Computed values

We ran DFT-r2SCAN on Hf3Zr3CoGa2 (P-62m) and found that its states at the Fermi level is 1.04 per eV per atom.

We ran r²SCAN+rVV10 on Ba$_4$As$_2$P (I$\bar{4}$2d) and found that its quadrupole coupling size (As) is 14.9 MHz, its highest NQR line (As) is 7.49 MHz, its field gradient Vzz (P) is 0.81 ×10²¹ V/m² and its field gradient's asymmetry (P) is 0.00.

We ran r²SCAN+rVV10 on Sr2US4 (Pbam) and found that its energy above hull is 13 meV/atom, its cohesive energy is 5.38 eV/atom, its density is 4.84 g/cm³ and its formation energy with spin-orbit coupling is -2.202 eV/atom.

When PbBi2S4 (R-3m) is calculated with DFT-HSE06, the calculated least direct gap is 1.34 eV.

We ran DFT-r2SCAN on PuLi$_2$PN (I4/mcm) and found that its energy above hull is 43 meV/atom, its cohesive energy is 3.98 eV/atom, its density is 6.76 g/cm³ and its formation energy with spin-orbit coupling is -1.085 eV/atom.

We ran DFT-r2SCAN on Ru$_4$Ba$_7$O$_{15}$Br$_2$ (R$\bar{3}$m) and found that its states at the Fermi level per eV per atom of its element (Ba 5d) is 0.007, its states at the Fermi level per eV per atom of its element (Ru 4d) is 0.37, its states at the Fermi level per eV per atom of its element (O 2p) is 0.043 and its states at the Fermi level per eV per atom of its element (Br 4p) is 0.00.

We ran DFT-r2SCAN on a neutral Ga vacancy in Co6GaAl5 (Cmmm) (Ga-rich) (remark: ends as Co on Ga's site beside a vacancy of Co) and found that its unrelaxed formation energy is 3.09 eV and its change of net moment is 2 μB.

We ran r²SCAN+SOC on indium orthotantalate (Cmmm) and found that its valence spin splitting is 0.00 meV, its valence spin splitting coefficient α is 0.00 eV Å, its conduction spin splitting is 0.00 meV and its conduction spin splitting coefficient α is 0.00 eV Å.

In the lab, unstrained Rh3Ta (Pm-3m) shows a volume of 14.38 Å³/atom (diffraction). We ran HISS+SOC on L12 Rh$_3$Ta (-1.2% [001] uniaxial strain) and found that its volume is 14.1 Å³ per atom.

When Heusler Pd2HfAl (Fm-3m) is calculated with DFT-r2SCAN, the vibrational free energy (50 K) is 24 meV/atom, the vibrational free energy (100 K) is 17 meV/atom, the vibrational free energy (200 K) is -8 meV/atom, the vibrational free energy (298 K) is -45 meV/atom, the vibrational free energy (600 K) is -202 meV/atom and the vibrational free energy (1000 K) is -470 meV/atom.

When a Gd substitutional on Na in trisodium trithioarsenite (P2$_1$3) (Wyck. 4a, frac. coords. 0.82 0.82 0.82) is calculated with r²SCAN with HSE06 band edges (remark: further charges may be stable), the zero phonon line (hole capture at charge +1) is 1.86 eV, the relaxation energy (hole capture at charge +1) is 1.44 eV, the mean phonon energy (hole capture at charge +1) is 18 meV, the lower bound on the Huang Rhys factor (hole capture at charge +1) is 78.8 and the classical barrier to nonradiative capture (hole capture at charge +1) is 0.03 eV.

We ran r²SCAN+rVV10 on PbCdInCl5 (C2/c) and found that its mean Bader basin volume (Pb) is 24.4 Å³, its mean Bader basin volume (Cd) is 20.1 Å³, its mean Bader basin volume (In) is 32.6 Å³ and its mean Bader basin volume (Cl) is 34.2 Å³.

When HgCr$_2$P$_4$O$_{14}$ (P$\bar{1}$) is calculated with r²SCAN+U, the electron density of states mass is 1.5 m_e, the effective density of conduction states at 300 K is 4.7e+19 per cm³, the distance to the next conduction band of its spin is 0.36 eV, the hole mass is 6.2 m_e, the hole density of states mass is 7.1 m_e and the effective density of valence states at 300 K is 4.7e+20 per cm³.

When intermetallic Zr$_4$CoGa$_{12}$ (Im$\bar{3}$m) is calculated with DFT-r2SCAN, the bulk modulus is 115 GPa.

When KNa$_2$MnBr$_6$ (potassium sodium manganese bromide) (P1) is calculated with r²SCAN+U+rVV10, the electron mass (at 5° from [110]) is 5.4 m_e, the electron mass (at 20° from [1−1−1]) is 11 m_e and the electron mass (at 23° from [1−11]) is 35 m_e.

When ScTc2 (Fd-3m) (spin-orbit: if heavy) is calculated with linear response in r²SCAN, the electron-phonon coupling λ is 1.19.

We ran r²SCAN with HSE06 band edges on an Al substitutional on Mg in YAgMgF$_6$ (yttrium silver magnesium fluoride) (P4$_2$nm) (under the most favorable growth conditions for the defect) (remark: further charges may be stable) and found that its formation energy with Fermi level in mid gap is 1.84 eV.

When Cs2N3I (P4/mbm) (on the lattice of Rb2N3I) is calculated with DFT-PBEsol, the calculated band gap is 3.82 eV.

We ran r²SCAN+rVV10 shifted to the HSE06 gap on CrSb$_2$S$_4$Br (C2/m) and found that its refractive index at long wavelengths is 3.11, its electronic permittivity is 9.66, its refractive index at 589 nm is 3.80, its birefringence at long wavelengths is 0.388, its birefringence at 589 nm is 0.681 and its onset of direct absorption at 1 per μm is 2.03 eV.

When an Ag (100) [Fm$\bar{3}$m]/Te$_2$SO$_7$ (010) [Pmn2$_1$] stack is calculated with r²SCAN+rVV10 (remark: this method failed a lab check: work of separation), the work of separation is 0.20 J/m².

When ZnAlCr4S8 (F-43m) is calculated with r²SCAN+SOC, the spin magnetisation is 0.59 T.

We ran DFT-HSE06 on C4H20N4O6P2Zn (P21/c) and found that its calculated band gap is 5.79 eV.

When ZnCd$_5$SSe$_5$ (R3) (-0.5% isotropic strain within the (0001) plane) is calculated with HSE12s, the volume is 27.1 Å³ per atom.

We ran DFT-r2SCAN on NbW$_2$B$_4$ (niobium tungsten boride) (Immm) and found that its permittivity at 633 nm (ε1) is -15 and its permittivity at 633 nm (ε2) is 26.

We ran DFT-r2SCAN on the (100) face of MgPtGe (magnesium platinum germanide) (Pnma) and found that its work function is 3.59 eV.

When Ge on Zr's site next to interstitial O in monoclinic ZrO2 (P21/c) is calculated with PBE0, the binding energy (positive if they attract) (Ge_Zr(0) + O_i(+2) → Ge_Zr–O_i(+2)) is 0.56 eV, the binding energy (positive if they attract) (Ge_Zr(0) + O_i(+1) → Ge_Zr–O_i(+1)) is 0.66 eV, the binding energy (positive if they attract) (Ge_Zr(0) + O_i(0) → Ge_Zr–O_i(0)) is 0.47 eV, the binding energy (positive if they attract) (Ge_Zr(0) + O_i(-2) → Ge_Zr–O_i(-2)) is 0.40 eV and the binding energy (positive if they attract) (Ge_Zr(-2) + O_i(-2) → Ge_Zr–O_i(-4)) is -0.18 eV.

We ran r²SCAN+U on EuMo(PO4)2 (P-1) and found that its nearest neighbours (P–O) is 1.51 Å, its nearest neighbours (Mo–O) is 2.02 Å and its nearest neighbours (Eu–O) is 2.45 Å.

We ran r²SCAN with HSE06 band edges on the H interstitial in BeGeN$_2$ (I$\bar{4}$2d) (under the most favorable growth conditions for the defect) (remark: further charges may be stable) and found that its formation energy with Fermi level at valence band top (charge +1) is -0.21 eV and its formation energy with Fermi level at valence band top (charge -1) is 6.39 eV.

We ran r²SCAN+U on Ba$_3$BiFe$_2$O$_8$ (barium bismuth iron oxide) (P$\bar{3}$m1) and found that its mean Bader basin volume (Ba) is 24.5 Å³, its mean Bader basin volume (Bi) is 14.6 Å³, its mean Bader basin volume (Fe) is 9.6 Å³ and its mean Bader basin volume (O) is 15.8 Å³.

When intermetallic TiAu$_2$ (P4/nmm) is calculated with DFT-PBEsol, the elastic constant C33 is 226.4 GPa, the elastic constant C44 is 84.40 GPa, the Drude plasma energy (mean over directions) is 4.135 eV, the Drude plasma energy (in the basal plane) is 4.697 eV, the Drude plasma energy (along c) is 2.678 eV and the resistivity times mean free path, ρλ (mean over directions) is 14.61 10⁻¹⁶ Ω m².

We ran DFT-r2SCAN on the (0001) face of Cu$_3$O$_2$ (copper oxide) (R$\bar{3}$m) (outermost layer O, subsurface 3 Cu) and found that its surface energy is 0.30 J/m².

We ran DFT-HSE06 on W substituting for V (site 2 of 3) in Ba2V3O9 (P21) (1 in 6) (remark: doubtful: the run may have ended in a false, metastable or unconverged electronic or spin state) and found that its calculated widest gap near the Fermi level is 1.477 eV, its calculated gap between filled and empty levels is 0.000 eV and its largest spin moment on one atom is 1.264 μB.